First-principles data

Compound, Symmetry, System, experiment, Functional, Remark, Result
Ba2SnPbO6, R3, -, -, MACE-MPA-0 (machine-learned potential), -, volume 17.6 Å³/atom
LiHSO4, P21/c, "(011) face, HO-terminated, with O beneath", -, r²SCAN+rVV10, -, surface energy 0.36 J/m2
Tl2CaTa2O7, C2/m, -, -, r²SCAN+rVV10, -, hole mass (at 2° from the normal to the bc plane) 1.0 m_e; hole mass (along b) 1.2 m_e; hole mass (at 2° from c) 1.8 m_e
SnHgAg2Se2S2, C2, -, -, r²SCAN with spin–orbit coupling, "The undoped crystal's own electrons and holes change the coefficient by 10 μV/K or more up to 10¹⁸ per cm³ at 300 K, up to 10¹⁹ at 600 K and up to 10²⁰ at 900 K, and the second set's often at heavier doping and lower temperature too. Those values, of which some even have their sign reversed, hang on the gap, and on giving electrons and holes the same relaxation time. r2SCAN usually makes a gap too narrow. HSE06 gives these bands a gap of 0.74 eV", undoped Seebeck coefficient with scattering by density of states (300 K) -315 μV/K; undoped Seebeck coefficient with scattering by density of states (600 K) -146 μV/K; undoped Seebeck coefficient with scattering by density of states (900 K) -97 μV/K
RuSc2C2, P4/mbm, -, -, DFT-r2SCAN, -, colour CIELAB (L*) 76; colour CIELAB (a*) 1; colour CIELAB (b*) 3; colour CIELAB (C*) 3
Nb2O5 (100) (C2/c) with a ThRh3 (111) (Pm-3m) overlayer, -, -, -, r²SCAN+rVV10, this method failed a lab check: work of separation, work of separation 1.61 J/m²
C7H7IO2, P21, -, -, r²SCAN+rVV10, -, elastic constant (C11) 10.4 GPa; elastic constant (C12) 7.9 GPa; elastic constant (C13) 7.7 GPa; elastic constant (C22) 22.3 GPa; elastic constant (C23) 10.0 GPa; elastic constant (C33) 18.8 GPa
BaZrN2 (001) (P4/nmm) with a Pd2B (010) (Pnnm) overlayer, -, -, -, r²SCAN+rVV10, -, shortest distance across 2.00 Å; interface dipole 2.87 eV
MgCa4F10, I4/m, -, -, DFT-r2SCAN, -, field gradient Vzz (Ca) 0.54 ×10²¹ V/m²; field gradient's asymmetry (Ca) 0.80; quadrupole coupling size (Ca) 0.528 MHz; highest NQR line (Ca) 0.105 MHz; field gradient Vzz (Mg) 0.006 ×10²¹ V/m²; field gradient's asymmetry (Mg) 0.00
PbTl2GeS4, P21/c, -, -, r²SCAN+rVV10, -, distance to the next valence band 0.00 eV
ZrTe3O8, Ia-3, -, -, HSEsol, -, energy of formation -1.70 eV/atom
PdTe, Fm-3m, -, PdTe (P63/mmc): volume = 21.17 Å³/atom (diffraction), DFT-r2SCAN, -, volume 21.6 Å³/atom